Simulation summary

| Compound | Symmetry | Case | measured | Functional | Remark | Result |
|---|---|---|---|---|---|---|
| LuAgO₂ (lutetium silver oxide) | No. 194 | - | - | r2SCAN meta-GGA | - | frequency of the lowest Γ-point optical mode (negative values denote imaginary frequencies) 21.47 cm⁻¹; average high-frequency dielectric constant 4.836; directionally averaged long-wavelength refractive index 2.199; birefringence (ne − no) -0.061 |
| Cd8Al | I4/mmm | - | - | HSE06 hybrid DFT | - | calculated bandgap energy 0.00 eV |
| AlPO4 | I-4 | - | volume 12.94 Å³/atom (diffraction) | r2SCAN+rVV10 | - | volume 14.7 A^3/atom |
| Cu₆Zn₃Sn₃Se₄S₈ | No. 8 | sulfur vacancy defect, Wyckoff site 2a, (x, y, z) = (0.03, 0, 0.08), atomic chemical potentials minimizing the defect formation energy | - | r2SCAN with HSE06 band edges | further charges may be stable | ΔHf (EF = E_VBM + Eg/2) 1.20 eV |